Laboratory data

MnFe2O4 (partly inverse spinel, Fd-3m, Z = 8, inversion parameter 0.10) | lab-measured | unit cell volume 615.6 Å³, or 10.99 Å³ per atom
Rb2Mo6Se6 (P63/m, Z = 1) | lab-measured | unit cell volume 333.4 Å³, or 23.81 Å³ per atom
GdFe3(BO3)4 (trigonal huntite type, R32, hexagonal axes, 60 atoms per cell, single crystal, 293 K, hexagonal setting, single-crystal X-ray diffraction) | lab-measured | unit cell volume 592.1 Å³, or 9.87 Å³ per atom
LuIr (Pm-3m, Z = 1, diffraction) | lab-measured | unit cell volume 36.99 Å³, or 18.50 Å³ per atom
Mg3La (BiF3 type, Fm-3m, 16 atoms per cell) | lab-measured | unit cell volume 423.4 Å³, or 26.46 Å³ per atom
Ni2TaGa (Cu2MnAl type, Fm-3m, 16 atoms per cell) | lab-measured | unit cell volume 208.8 Å³, or 13.05 Å³ per atom
Sr2Si (Pnma, Z = 4, diffraction) | lab-measured | unit cell volume 400.2 Å³, or 33.35 Å³ per atom
SrHg (Pm-3m, 2 atoms per cell) | lab-measured | unit cell volume 61.86 Å³, or 30.93 Å³ per atom
Ba4LiTa3O12 (P63mc, Z = 2, diffraction) | lab-measured | unit cell volume 556.4 Å³, or 13.91 Å³ per atom
TaGe2 (CrSi2 type, P6222, 9 atoms per cell) | lab-measured | unit cell volume 143.7 Å³, or 15.97 Å³ per atom
Hf3Ni3Sb4 (I-43d, 40 atoms per cell, Guinier powder X-ray diffraction) | lab-measured | unit cell volume 732.9 Å³, or 18.32 Å³ per atom
CsBaAsS4 (Pnma, 28 atoms per cell, 220 K, diffraction) | lab-measured | unit cell volume 826.5 Å³, or 29.52 Å³ per atom
UCuPO (P4/nmm, Z = 2, 153 K, diffraction) | lab-measured | unit cell volume 117.6 Å³, or 14.70 Å³ per atom
K2O (antifluorite, Fm-3m, 12 atoms per cell) | lab-measured | unit cell volume 268.2 Å³, or 22.35 Å³ per atom
Ba6V4S11O5 (Pnma, 104 atoms per cell, 293 K, diffraction) | lab-measured | unit cell volume 2425 Å³, or 23.32 Å³ per atom
DyOs2 (MgZn2 type (C14), P63/mmc, 12 atoms per cell) | lab-measured | unit cell volume 214.3 Å³, or 17.86 Å³ per atom